First-principles data

Task: estimate the DFT (PBEsol) result for CaHg2 (P6/mmm).
Answer: cell volume per atom 24.6 A^3/atom

Q: What does DFT-LDA give for AlN₂Ti (I4̄2d, tetragonal)?
A: The cell volume per atom is 11.0 A^3/atom.

Task: estimate the r2SCAN+U result for LiMg2Mn3O8 (Cm).
Answer: ρ 4.05 g cm⁻³

Task: estimate the DFT (r2SCAN) result for NbO₆TiY (P2₁/m, monoclinic).
Answer: ρ 5.12 g cm⁻³, ΔE vs. competing phases 17 meV per atom and cohesion energy 6.99 eV per atom

Task: estimate the r2SCAN+rVV10 result for GaITeZn (P3̄m1, trigonal).
Answer: ρ 5.21 g cm⁻³, ΔE vs. competing phases 89 meV per atom and cohesion energy 2.57 eV per atom

Q: What does optB86b-vdW give for Te2Se (C2)?
A: The ρ is 6.16 g cm⁻³ and the ΔE vs. competing phases is -13 meV per atom.

Q: What does DFT (r2SCAN) give for CdIr₂Zr₂ (Immm, orthorhombic)?
A: The total magnetic moment per atom is 0.00 Bohr magnetons per atom.

Q: What does DFT (r2SCAN) give for Cu₂LaO₄ (I4₁/a, tetragonal)?
A: The ρ is 6.52 g cm⁻³.

Task: estimate the DFT (r2SCAN) result for AlLiO₆Ti₂ (R3, rhombohedral).
Answer: ρ 3.93 g cm⁻³, ΔE vs. competing phases 25 meV per atom and cohesion energy 6.32 eV per atom

Q: What does rVV10 give for a freestanding sheet of PbSe₂SnTe (R3m, rhombohedral) (1 monolayer)?
A: The cleaving energy is 0.52 J/m^2.

Task: estimate the CHGNet 0.3.0 (machine-learned potential) result for AlB2-type B₂Sc ([112̄0], [0001] shear strain component = +1.5%).
Answer: energy difference ΔE with respect to the unstrained lattice 0.480 meV per atom and shear stress 1.005 GPa

Task: estimate the DFT (r2SCAN) result for Al₄O₁₅Sr₆Y₂ (C2, monoclinic).
Answer: cell volume per atom 14.4 A^3/atom

As measured, IK (Fm-3m) has a band gap of 6.34 eV (rock salt, mostly low-temperature values).
Q: What does hybrid DFT (HSE06) give for IK (Fm3̄m, cubic)?
A: The calculated band gap is 4.74 eV.

Experimentally, AlLiO2 (Pna21) has a density of 2.685 g/cm³ (β, orthorhombic).
Q: What does hybrid DFT (HSE06) give for AlLiO₂ (Pna2₁, orthorhombic)?
A: The calculated smallest direct gap is 7.10 eV, the ρ is 2.72 g cm⁻³ and the ΔE vs. competing phases is -83 meV per atom.

Q: What does r2SCAN+rVV10 give for Br₂Pb₂Se (Pnma, orthorhombic) (remark: without LO-TO splitting)?
A: The highest optical phonon frequency at Γ is 162 cm^-1.

Q: What does PET-OMat-S (machine-learned potential) give for HfN₃SnTi (I4mm, tetragonal)?
A: The E_form is -0.83 eV per atom.

Task: estimate the r2SCAN+rVV10 result for the (111) surface of LaMgNi4 (F-43m).
Answer: surface energy per unit area 1.78 J/m^2

Q: What does hybrid DFT (HSE06) give for Co₂Cs₅O₇ (Cmce, orthorhombic)?
A: The calculated smallest direct gap is 2.81 eV and the ρ is 4.39 g cm⁻³.

Q: What does PET-MAD-S 1.6+D3(BJ) (machine-learned potential) give for a freestanding sheet of Bi₂S₃ (bilayer, 0° twist, S over deeper-lying S)?
A: The interlayer binding energy of the bilayer is 0.329 J/m^2.

Task: estimate the DFT (PBEsol) result for RbS₂Y (R3̄m, rhombohedral) (remark: without LO-TO splitting).
Answer: highest optical phonon frequency at Γ 269 cm^-1

In the lab, unstrained CaF2 (Fm-3m) shows a volume of 13.59 Å³/atom (diffraction).
Task: estimate the DFT (r2SCAN) result for CaF2 (Fm-3m) (+1.5% uniaxial strain along [001]).
Answer: cell volume per atom 13.4 A^3/atom

When Mg2O4Ti (alloy, Fd-3m) is measured, the formation enthalpy is -2163 kJ/mol (298 K, quoted from thermochemical tables).
Task: estimate the DFT (r2SCAN) result for Mg₂O₄Ti (R3̄, rhombohedral).
Answer: E_form -3.08 eV per atom

Task: estimate the DFT (PBEsol) result for BaPd2P2 (I4/mmm).
Answer: E_form -0.82 eV per atom

Task: estimate the DFT (PBEsol) result for In₂N₄ScY (R3̄m, rhombohedral) (uniaxial [112̄0] strain of -4.5%, laterally clamped).
Answer: lowest ω_opt(Γ) (< 0 if imaginary) 87.49 cm^-1, relative permittivity εr (electronic contribution, averaged over directions) 8.793 and n_avg (long-wavelength limit, mean over directions) 2.965

Task: estimate the DFT-LDA result for MoSi2-type Al₂Os (biaxial ε∥ = +0.5%, (110) plane).
Answer: calculated band gap 0.21 eV

Q: What does DFT (r2SCAN) give for IInTe (P2₁/c, monoclinic)?
A: The conduction-band effective mass is 0.61 m_e.

Q: What does DFT (PBEsol) give for WNb (Pm-3m)?
A: The ρ is 13.96 g cm⁻³, the average nearest-neighbor distance ⟨dNN⟩ is 2.775 Å, the a-axis length is 3.205 Å and the average distance from the Nb site to its 8 nearest neighbors is 2.775 Å.

Q: What does hybrid DFT (HSE06) give for Ga₄Rb₄Sn₁₉ (P4̄3n, cubic)?
A: The calculated band gap is 1.03 eV.

Q: What does GFN1-xTB (tight binding) give for hcp Ti (-2.4% (0001) biaxial strain, out-of-plane dimension fixed) (remark: without LO-TO splitting)?
A: The highest optical phonon frequency at Γ is 316 cm^-1.

Q: What does r2SCAN+rVV10 give for CdCl₆Cs₂Tc (Fm3̄m, cubic)?
A: The ρ is 4.00 g cm⁻³, the ΔE vs. competing phases is 134 meV per atom and the cohesion energy is 3.35 eV per atom.

Task: estimate the DFT (PBEsol) result for CHfOZr (P3m1, trigonal).
Answer: Debye characteristic temperature from elastic data 513.2 K

Task: estimate the DFT (PBEsol) result for C₂Ta₃W (P3m1, trigonal).
Answer: lowest ω_opt(Γ) (< 0 if imaginary) 73.60 cm^-1, phonon-limited basal-plane resistivity at room temperature 16.66 μΩ-cm, phonon-limited resistivity along the c axis at room temperature 13.88 μΩ-cm, electron-phonon coupling parameter 0.308 and electronic mean free path ℓ at room temperature 10.71 nm